Within r²SCAN, YFe4Ni8 in #139 is found to have a plasma frequency of 4.38 eV, a rms Fermi velocity of 3.07 ×10⁵ m/s, a resistivity times mean free path of 11.1 ×10⁻¹⁶ Ω m², a lowest plasma frequency of 4.18 eV, a highest plasma frequency of 4.76 eV and a resistivity times mean free path along best axis of 8.42 ×10⁻¹⁶ Ω m². TiFeCoSi in #216 was studied in r²SCAN, where its shear modulus equals 128 GPa and its Young's modulus equals 319 GPa. Within r²SCAN, the (201) surface of Nb2WB2 in P4/mbm is found to have a work function of 4.48 eV. Within r²SCAN+U, a random solid solution of Y0.75Gd0.25TiO3 in #62 is found to have a mean sizes of spin moments in atomic spheres (Gd) of 6.82 μB and a mean sizes of spin moments in atomic spheres (Ti) of 0.68 μB. The (103) surface of Ge2TeS3 in I-4 was studied in r²SCAN (remark: perhaps lowered by a distortion), where its surface energy equals 0.40 J/m2. Within SevenNet-0 (machine-learned potential), Zr3SnO8 in #121 (remark: doubtful: the cell and its end members may not have kept one structure) is found to have an energy of mixing from ZrO2 and SnO2 in the P42/nmc structure of -11.01 meV/atom. SiN2 in Pa-3 (+2% uniaxial strain along [111], other dimensions held) was studied in N12, where its lowest optical phonon at the zone centre (negative if imaginary) equals 410.3 cm⁻¹, its mean electronic relative permittivity equals 5.466, its long-wavelength refractive index (mean over directions) equals 2.338 and its birefringence (extraordinary less ordinary index) equals 0.028. Within r²SCAN, Sr3Ce2PuN6 in C2/m is found to have an effective density of valence states at 300 K of 3e+19 per cm³, a distance to the next valence band of its spin of 0.03 eV and a distance to the valence top of the other spin of 0.69 eV. ZnAl2Se4 in #111 (+0.75% strain applied along the [110] axis) was studied in HISS, where its volume equals 23.8 Å³/atom. When unstrained ZnAl2Se4 (I-4) is measured, the volume is 23.58 Å³/atom (diffraction). Within PBEsol, RbLi2H3 in #139 is found to have a mean electronic relative permittivity of 3.542, a long-wavelength refractive index (mean over directions) of 1.882 and a birefringence (extraordinary less ordinary index) of -0.049. HfSH2 in Pmn21 (on the lattice of HfSeH2) was studied in r²SCAN, where its lowest optical phonon at the zone centre (negative if imaginary) equals 62.87 cm⁻¹. MnPd4Sn in C2/m was studied in r²SCAN, where its electrons per atom (filled shells, Sn 5p) equals 2.7 and its band centre from the Fermi level (filled shells, Sn 5p) equals -4.10 eV.